AM05 predicts that MgZn2O3 (I4/mmm, No. 139) (remark: doubtful: it includes the strain energy of another functional's geometry) has an enthalpy of formation of -1.98 eV per atom.
r²SCAN gives Mn2SbO6 (P42/mnm) a magnetic moment of 0.78 μ_B/atom.
r²SCAN predicts that Cr2MnB12 (Pnnm, No. 58) has a mean atomic volume of 7.3 Å³/atom.
GGA-PBE predicts that NaCrSiO4 (P1, No. 1) has a magnetic moment of 0.00 μ_B/atom.
r²SCAN predicts that CaGeF6 (Pna2_1, No. 33) has a mean atomic volume of 14.0 Å³/atom.
HSE06 predicts that rhombohedral potassium iodate (R3m, No. 160) has a mean atomic volume of 18.5 Å³/atom. As measured, KIO3 (P1) has a volume of 17.78 Å³/atom (diffraction).
r²SCAN gives Li3Cu2Ag4Al3 (I4/mmm, No. 139) a density ρ of 6.30 g cm⁻³, a formation energy ΔE_cp relative to the most competing phases of 11 meV/atom, a cohesive energy per atom of 3.11 eV per atom and a DOS at E_F of 0.27 per eV per atom.
GGA-PBE predicts that nickel tantalate (NiTa2O6) (Immm, No. 71) (spin-paired calculation) has a density ρ of 8.04 g cm⁻³, a cohesive energy per atom of 6.71 eV per atom and a DOS at E_F of 0.18 per eV per atom.
r2SCAN+D3(BJ) predicts that a sheet of CdSn5O6 (Pmm2) (1 layer) has a cleaving energy of 0.55 J/m^2.
LDA predicts that D022 NbGa3 (-1.5% equibiaxial strain in (001)) has a DOS within ~0.2 eV of E_F of 0.159 states/eV per atom, a Fermi velocity averaged over the Fermi surface of 3.882 10⁵ m/s, an energy relative to the unstrained structure of 8.235 meV/atom and an average of the two in-plane principal stresses (tension taken as positive) of -6.012 GPa.
WC predicts that LiPt2 (Fd-3m, No. 227) has a DOS within ~0.2 eV of E_F of 0.367 states/eV per atom.
GFN1-xTB (tight binding) gives gallium phosphide (GaP) (-0.8% equibiaxial strain in (001)) a mean atomic volume of 22.3 Å³/atom. Measurements on unstrained GaP (F-43m) find a volume of 20.24 Å³/atom (diffraction).
PBE+D3(BJ) predicts that a freestanding sheet of hafnium nitride iodide (HfNI) (R-3m, No. 166) (3L) has a cleaving energy of 0.37 J/m^2.
LDA predicts that the Si_Sb defect (site 1 of 2) in Sb4Se3Te3 (P-1, No. 2) (1 out of 12) (remark: doubtful: it includes the strain energy of another functional's geometry) has a ΔE_sub of 0.63 eV.
HSE06@PBE gives rock-salt strontium sulfide (Fm-3m, No. 225) (-0.5% [001] uniaxial strain) a computed min. direct gap of 3.974 eV. Experimentally, unstrained SrS (NaCl structure, Fm-3m) has a smallest direct gap of 4.83 eV (2 K, at X).
r²SCAN predicts that TmNi2In3 (Imm2, No. 44) (remark: 4f moments left out) has a magnetic moment of 0.00 μ_B/atom.